First-principles data

r2SCAN+rVV10 gives Tl2RbBSe3 (P-1) a magnetic moment of 0.00 μB/atom.
PET-OMAD-S (machine-learned potential) predicts that Be4Se3S (P-43m) has a shear modulus (Hill average) of 54.14 GPa, a Young's modulus (Hill average) of 132.3 GPa, a highest zone-centre vibration of the computed cell of 613.6 cm⁻¹, an energy of mixing from BeSe and BeS in the F-43m structure of 10.80 meV/atom, a Poisson's ratio (Hill average) of 0.222 and a longitudinal speed of sound in a polycrystal of 6.224 km/s.
DFT-PBE predicts that Ru3Sr2BaO9 (P4/mmm) (-3% uniaxial strain along [100], other dimensions held) has a magnetic moment of 0.34 μB/atom.
r2SCAN+rVV10, averaged at 300 K gives In4N2S3 (C2/m) a mean hole mass of 0.97 mₑ.
DFT-PBE gives MoTa2B6 (R-3m) a density of states within about 0.4 eV of the Fermi level of 0.393 states/eV per atom.
DFT-PBE predicts that Al2BeC2 (P6_3mc) has a density of 2.83 g/cm³, an energy above competing phases of 31 meV/atom and a cohesive energy of 5.37 eV/atom.
In experiments on LiBO2 (P21/c), the optical gap is 7.56 eV (vacuum-UV transmission cutoff). DD-r2SCANH predicts that LiBO2 (Cmc21) has a calculated band gap of 9.48 eV.
In experiments on TiH2 (Fm-3m), the formation enthalpy is -144 kJ/mol (cubic, 298 K). PET-OMAD-S (machine-learned potential) predicts that δ-titanium hydride has a formation energy of -0.60 eV/atom.
DFT-r2SCAN predicts that Ru2ZrGe (Fm-3m) has a density of 9.98 g/cm³, an energy above competing phases of -21 meV/atom and a cohesive energy of 6.20 eV/atom.
r2SCAN+U+rVV10 predicts that VTcBr2Cl4 (C2/m) has a calculated band gap of 0.48 eV.
In the lab, unstrained CdTe (F-43m) shows a volume of 34.01 Å³/atom (diffraction). DFT-PBE gives zinc-blende CdTe (F-43m) (+2.4% biaxial strain in the (001) plane) a volume of 37.0 Å³/atom.
r2SCAN+rVV10 gives ThBi2O4Se (P4/mmm) a density of 9.63 g/cm³, an energy above competing phases of 36 meV/atom and a cohesive energy of 5.46 eV/atom.
DFT-r2SCAN predicts that VOs (Pm-3m) has a depth of absorption at 30.4 nm by TDDFT of 16.7 nm, a depth of absorption at 58.4 nm by TDDFT of 5.0 nm, a reflectance at 30.4 nm by TDDFT of 0.61 % and a reflectance at 58.4 nm by TDDFT of 27.6 %.
DFT-PBE gives AuCs3Te (Cmc2_1) a calculated least direct gap of 1.41 eV.
LDA (VWN) gives Cu2Mg (P6/mmm) (on the lattice of LaCu2) a density of states within about 0.2 eV of the Fermi level of 0.363 states/eV per atom and a mean Fermi velocity of 9.355 10⁵ m/s.
EAM (force field) predicts that β1-AlCu3 (Fm-3m) (remark: without LO-TO splitting) has a highest zone-center phonon of 391 cm-1.
DFT-r2SCAN gives Cs2LuAlO4 (I-4) a density of 5.58 g/cm³, an energy above competing phases of 21 meV/atom and a cohesive energy of 5.38 eV/atom.
r2SCAN+rVV10 predicts that HgCl2 (R-3m) has an electron effective mass of 0.38 m_e.
DFT-r2SCAN predicts that Tl2Pb2BeO4 (C2) has a density of 8.78 g/cm³ and a cohesive energy of 4.06 eV/atom.
DFT-r2SCAN gives AgBaSb2 (P4/nmm) a formation energy of -0.61 eV/atom.
DFT-PBEsol gives Ga3PBi2 (I-4m2) a formation energy of 0.00 eV/atom.
Experimentally, TiO2 (anatase, I41/amd) at ambient pressure has a highest zone-centre phonon of 639 cm⁻¹ (powder, Raman). PET-OMAD-S (machine-learned potential) predicts that anatase (titanium dioxide) (at 3 GPa) (remark: without LO-TO splitting) has a highest zone-center phonon of 624 cm-1.
r2SCAN+rVV10 predicts that SnP2S6 (Fdd2) has a static dielectric constant of 7.7.
EAM (force field) gives B11 CuTi (-1.2% biaxial strain in the (110) plane) an energy relative to the unstrained cell of 2.949 meV/atom and a mean in-plane stress, positive in tension of -2.792 GPa.